Computed values

Task: estimate the r2SCAN meta-GGA result for Ag3SCl (R32, rhombohedral).
Answer: net magnetic moment 0.00 μB/atom

Experimentally, unstrained CdS (sphalerite, F-43m) has a band gap of 2.4 eV.
Q: What does DFT-LDA give for zinc-blende CdS (-2.25% biaxial strain in the (111) plane, other dimensions held)?
A: The calculated smallest direct gap is 1.239 eV.

Task: estimate the r2SCAN meta-GGA result for Mo2BiTlO8 (I222, orthorhombic).
Answer: formation energy -1.86 eV/atom

Task: estimate the HSE06 hybrid DFT result for Tl2NaSbTe4 (I-42m, tetragonal).
Answer: calculated band gap 0.38 eV

Task: estimate the DFT (PBEsol) result for Nb2TiCN2 (P-6m2, hexagonal) (remark: doubtful).
Answer: Drude plasma energy (along c) 3.768 eV

Q: What does DFT (PBEsol) give for CoV3 (Pm-3n, cubic)?
A: The formation energy is -0.23 eV/atom.

Q: What does r2SCAN+rVV10 give for IrMnCaO6 (P21, monoclinic)?
A: The largest atomic moment is 2.33 μB, the magnetisation is 0.00 T and the size of the spin polarisation at Fermi level is 0.0 %.

Q: What does r2SCAN+rVV10 give for Al3Tl2Cs2F13 (P2/m, monoclinic)?
A: The shear modulus is 22 GPa and the Young's modulus is 55 GPa.

Experiment gives CsCl (Pm-3m) at ambient pressure a band gap of 8.1 eV.
Q: What does DFT-LDA give for α-CsCl (at 1.5 GPa)?
A: The calculated band gap is 5.00 eV.

Task: estimate the Boltzmann equation in r2SCAN result for double perovskite ScLiK2F6 (temperature: 300).
Answer: mean lattice thermal conductivity in r2SCAN at 300 K 1.9 W/(m K)

Q: What does r2SCAN meta-GGA give for MgCs2Br4 (P21/m, monoclinic)?
A: The calculated band gap is 4.93 eV.

Task: estimate the DFT (PBEsol) result for delafossite CuGaO2 (R-3m) (+1% biaxial strain in the (0001) plane).
Answer: energy relative to the unstrained cell 1.671 meV/atom and mean in-plane stress, positive in tension 2.724 GPa

Task: estimate the HSE06@PBE result for a (100)-oriented SnZr2SiO8 surface (I-4m2, tetragonal) (10.2 Å film).
Answer: calculated smallest direct gap 4.457 eV

Q: What does r2SCAN, static, by perturbation theory give for CaB6N6Cl2 (P3, trigonal)?
A: The powder-averaged static d is 5.26 pm/V and the largest static d for like polarisations is 7.62 pm/V.

Experiment gives CaF2 (Fm-3m) at ambient pressure a band gap of 12.5 eV.
Q: What does LAK give for CaF2 (Fm-3m, cubic) (at 4 GPa)?
A: The calculated band gap is 7.95 eV.

When Pt (Fm-3m) is measured, the volume is 15.08 Å³/atom (diffraction).
Task: estimate the DFT (PBE) result for Pt (Fm-3m).
Answer: volume 15.6 Å³/atom

Q: What does DFT (PBE) give for a (100)-oriented ε-SnAg3 surface (9.6 Å film)?
A: The density of states within about 0.2 eV of the Fermi level is 0.265 states/eV per atom.

Q: What does rev-vdW-DF2 give for a sheet of SnGeSe2 (Pmc21) (1 layer)?
A: The cleavage energy is 0.51 J/m2.

Task: estimate the DFT (PBE) result for SnZnF6 (R-3, rhombohedral).
Answer: density 4.20 g/cm³, energy above competing phases -80 meV/atom and cohesive energy 3.82 eV/atom

Q: What does DFT (PBEsol) give for Mg2Ag2In (R3m)?
A: The formation energy is -0.16 eV/atom.

When NbN (phase not stated) is measured, the work function is 3.92 eV.
Task: estimate the DFT (PBE) result for a (11-20)-oriented anti-NiAs-type NbN surface (7.4 Å film).
Answer: work function 3.61 eV

Task: estimate the DFT (PBEsol) result for AuCa (Cmcm, orthorhombic).
Answer: logarithmic mean energy of the phonons that couple 9.0 meV and product of λ and the phonons' mean square energy 51 meV²

When Rh5Mg2GeB2 (P4/mbm) is measured, the volume is 12.61 Å³/atom (diffraction).
Task: estimate the PBEsol, at 300 K with vibrations result for Rh5Mg2GeB2 (P4/mbm, tetragonal).
Answer: volume at 300 K with vibrations by PBEsol 12.67 Å³ per atom

Task: estimate the DFT (PBEsol) result for In4Sr (I4/mmm, tetragonal) (wavelength: 633, thickness: 10).
Answer: least plasma energy over polarisations 2.74 eV, reflectance at 633 nm 62 %, plasmonic quality −ε1/ε2 at 633 nm 0.07, lightness L* 85, redness a* -2 and yellowness b* -4